DFT results

compound & space group & system & experimental value & functional & remark & result \\
\hline
MgNiSnO4 & Imma & - & - & r2SCAN+U & - & energy above the ground-state hull 12 meV per atom; density 5.49 g/cm3; ΔE$_f$ with SOC -2.059 eV/atom \\
cristobalite-type GeO$_2$ & P4$_1$2$_1$2 & Cr$_{\mathrm{Ge}}$ center & - & r2SCAN with HSE06 band edges & - & no-phonon line energy for electron trapping by the defect in charge state +1 3.01 eV \\
Ti5Ta5Si6 & Amm2 & - & - & r2SCAN & - & reflectivity for light of wavelength 450 nm 51 %; reflectivity for light of wavelength 550 nm 54 %; reflectivity for light of wavelength 633 nm 54 %; reflectivity for light of wavelength 650 nm 53 % \\
MgSb2S4 & C2/m & - & - & r2SCAN+rVV10 & - & root-mean-square displacement of Mg along one axis at 298 K 0.117 Å; root-mean-square displacement of Sb along one axis at 298 K 0.118 Å; root-mean-square displacement of S along one axis at 298 K 0.114 Å \\
BaSb2 & P21/m & holes & - & r2SCAN with spin–orbit coupling & The undoped crystal's own electrons and holes change the coefficient by 10 μV/K or more up to 10²⁰ per cm³ at 300 K, up to 10²⁰ at 600 K and up to 10²⁰ at 900 K, and the second set's often at heavier doping and lower temperature too. Those values, of which some even have their sign reversed, hang on the overlap, and on giving electrons and holes the same relaxation time. r2SCAN can close a real gap & maximum S²σ/τ at 300 K 5.4 ×10¹⁰ W/(m K² s); maximum S²σ/τ at 600 K 11 ×10¹⁰ W/(m K² s); maximum S²σ/τ at 900 K 12 ×10¹⁰ W/(m K² s) \\
tetragonal Ti$_3$VC$_4$ & I4/mmm & - & - & r2SCAN & - & formation enthalpy -0.87 eV/atom \\
orthorhombic Sr$_5$CaMg$_6$ & Immm & - & - & r2SCAN & - & reflectance trough wavelength 700 nm; reflectivity at the dip 52 % \\
rhombohedral Cs$_2$Mn$_3$CrF$_{12}$ & R$\bar{3}$m & - & - & r2SCAN+U & - & J$_s$ 0.67 T; spin polarization at the Fermi level 100 % \\
rhombohedral CsBiBe$_2$Cl$_8$ & R$\bar{3}$ & - & - & r2SCAN+rVV10 shifted to the HSE06 gap & - & long-wavelength limit of the optical refractive index n$_∞$ 1.87; ε$_∞$ 3.50; index of refraction n for 589 nm light 1.92; birefringence in the long-wavelength limit 0.013; Δn(589 nm) 0.017; Abbe's number 25 \\
orthorhombic C$_2$H$_6$Cl$_5$SeTa & Cmc2$_1$ & - & - & rVV10 & - & atomic volume 17.0 Å³/atom \\
orthorhombic Cu$_4$GaGe & Cmcm & - & - & r2SCAN & - & mean net atomic charge of Cu from Bader analysis -0.05 e; mean net atomic charge of Ga from Bader analysis 0.29 e; mean net atomic charge of Ge from Bader analysis -0.07 e \\
pyrochlore Y$_2$Ti$_2$O$_7$ & - & - & bulk modulus 170.7 GPa (single crystal, resonant ultrasound spectroscopy) & r2SCAN+D3 & - & bulk modulus K 207 GPa \\
orthorhombic Ba$_2$Pd$_2$Cu & Immm & - & - & r2SCAN & - & hyperbolic bandwidth 0.00 eV; mean interband ε″ (800–2500 nm) 20 \\
tetragonal BeGeSb$_2$ & I$\bar{4}$2d & - & - & r2SCAN+rVV10 and r2SCAN & - & single-crystal elastic constant C11 101 GPa; single-crystal elastic constant C12 41.2 GPa; single-crystal elastic constant C13 38.8 GPa; single-crystal elastic constant C33 102 GPa; single-crystal elastic constant C44 50.6 GPa; single-crystal elastic constant C66 52.2 GPa \\
monoclinic C$_{14}$H$_{13}$N$_3$O & P2$_1$ & - & - & r2SCAN+rVV10 & - & formation enthalpy -0.02 eV/atom \\
tetragonal Pt$_4$BeZn$_3$ & P4/mmm & - & - & r2SCAN & - & density 15.20 g/cm3; energy relative to competing phases 3 meV per atom; atomisation energy per atom 4.53 eV/atom; density of states at the Fermi level 0.20 per eV per atom \\